O3S (space group P2_1/c) (biaxially strained by +3% in the (001) plane) was studied in TASK, where its median of the optical transition energies equals 12.65 eV.
GaNi15Sb4 (space group P4/mmm) was studied in r2SCAN, where its density of electronic states at εF equals 0.65 per eV per atom.
Pd13Pt3 (space group Amm2) was studied in r2SCAN + spin-orbit coupling, where its theoretical (BH)_max equals 22 kJ/m³ and its net spin magnetization equals 0.33 T.
Within r2SCAN + spin-orbit coupling, electrons in Ag2S3 (space group Fdd2) (remark: The undoped crystal's own electrons and holes change the coefficient by 10 μV/K or more up to 10¹⁸ per cm³ at 900 K, and the second set's often at heavier doping and lower temperature too. Those values hang on the gap, and on giving electrons and holes the same relaxation time. r2SCAN usually makes a gap too narrow. HSE06 gives these bands a gap of 1.71 eV) is found to have a S (600 K, doping 1e+18 cm⁻³) of -646 μV K⁻¹, a S (600 K, doping 1e+19 cm⁻³) of -449 μV K⁻¹, a S (600 K, doping 1e+20 cm⁻³) of -260 μV K⁻¹ and a S (600 K, doping 1e+21 cm⁻³) of -112 μV K⁻¹.
Within HSE06, AgNb2S4 (space group P3m1) is found to have a calculated electronic band gap of 0.00 eV.
Ta3In (space group P4/mmm) (+1.2% biaxial strain in the (100) plane) was studied in HSE06, where its D(E) averaged from about 0.2 eV below to about 0.2 eV above EF equals 0.430 states/eV per atom, its Fermi-surface average of vF equals 4.329 10⁵ m/s, its total energy per atom referenced to zero strain equals 3.563 meV/atom and its average in-plane normal stress (+ tensile, − compressive) equals 2.720 GPa.
AgAlO2 (space group P63/mmc) was studied in LDA, where its calculated electronic band gap equals 1.53 eV. In the lab, AgAlO2 (β, cristobalite type) shows a band gap of 2.95 eV.
Within r2SCAN+rVV10 and r2SCAN, In2STe3Zn (space group P1) (remark: signs depend on the cell's orientation) is found to have a d11 of 1.8 pC/N, a d12 of -1.2 pC/N, a d13 of -0.7 pC/N, a d14 of 5.1 pC/N, a d15 of -0.1 pC/N and a d16 of 0.7 pC/N.
Within r2SCAN with HSE06 band edges, an aluminum substitutional on titanium in CuNaS3Ti (space group Pnma) (in the growth regime where the defect forms most readily) (remark: further charges may be stable) is found to have a formation energy for EF in the middle of the band gap of 0.64 eV.
Within HSE06, NaTl2PuCl6 (space group P21/c) is found to have a calculated smallest valence-to-conduction band separation at the same k-point of 3.74 eV.
Pt2Te3 (space group R-3c) was studied in r2SCAN, where its formation enthalpy equals -0.31 eV/atom.
AlB2Mn2O8Y (space group Pc) was studied in r2SCAN+U, where its average Bader volume of Y equals 11.9 Å3, its average Bader volume of Mn equals 10.2 Å3, its average Bader volume of Al equals 3.6 Å3, its average Bader volume of B equals 1.6 Å3 and its average Bader volume of O equals 14.0 Å3.
Within r2SCAN + spin-orbit coupling, Ba2V(BO3)2 (space group C2/m) is found to have a magnetocrystalline anisotropy coefficient of 0.015 MJ/m³ and an anisotropy energy E_ani of 0.013 meV per magnetic atom.
Within r2SCAN+rVV10 with HSE06 band edges, I-4 ZnGa2S4(100) on Pmc21 AlInN2(010) [wurtzite (10-10)] is found to have a valence band discontinuity ΔEv (positive if higher in the film) of -0.114 eV and a conduction band discontinuity ΔEc (positive if higher in the film) of 0.943 eV.
Within r2SCAN, Co3Se2Te2 (space group C2/m) is found to have a maximum sphere-projected spin moment of 1.73 μ_B.
O15Sr5Ti4Zr (space group R-3m) was studied in r2SCAN, where its r2SCAN gap without SOC equals 2.44 eV. Experimentally, SrTi0.8Zr0.2O3 (alloy, Pm-3m) has a band gap of 3.19 eV (nanostructure, UV-visible absorption onset).
Within r2SCAN with HSE06 band edges, an erbium substitutional on scandium in Al4Ba6O15Sc2 (space group P2/c) (in the growth regime where the defect forms most readily) is found to have a formation energy in the 0 charge state with the Fermi level at the valence band maximum of 0.13 eV.
Hf2InNZr (space group P4/mmm) was studied in r2SCAN, where its Vzz at the Hf nucleus equals -45.3 ×10²¹ V/m², its asymmetry parameter η of the Hf EFG tensor equals 0.29, its absolute value of eQV_zz/h at the hafnium nucleus equals 3691 MHz, its maximum hafnium nuclear quadrupole resonance (NQR) frequency equals 784 MHz, its Vzz at the Zr nucleus equals -9.17 ×10²¹ V/m² and its asymmetry parameter η of the Zr EFG tensor equals 0.00.
Within r2SCAN, Na2Ca3Si3O10 (space group C2/c) is found to have an average Bader volume of Na of 8.7 Å3, an average Bader volume of Ca of 12.3 Å3, an average Bader volume of Si of 2.8 Å3 and an average Bader volume of O of 17.3 Å3.
Within PBEsol, CdCu2Se3SnTe (space group Cm) (-1.5% biaxial strain parallel to (010), zero out-of-plane strain) is found to have a softest optical mode frequency at q = 0 (negative if unstable) of 38.87 cm⁻¹.
Within r2SCAN, AuIn4Pt (space group P4/mmm) is found to have an absorption cross section per unit volume of a small sphere in water from 400 to 700 nm of 16 μm²/μm³ and an absorption cross section per unit volume of a small sphere in water from 700 to 1350 nm of 3.2 μm²/μm³.
Within r2SCAN and r2SCAN+rVV10, Sr3Sn2As4 (space group P21/c) is found to have an εs of 16.3.
Within HSE06, α-NbO2 is found to have a formation enthalpy of -2.65 eV/atom. Measurements on it find a formation enthalpy of -796 kJ/mol (298 K, thermochemical tables).
Cd5MgSTe5 (space group P3m1) was studied in PBEsol, where its volume equals 32.4 Å^3/atom.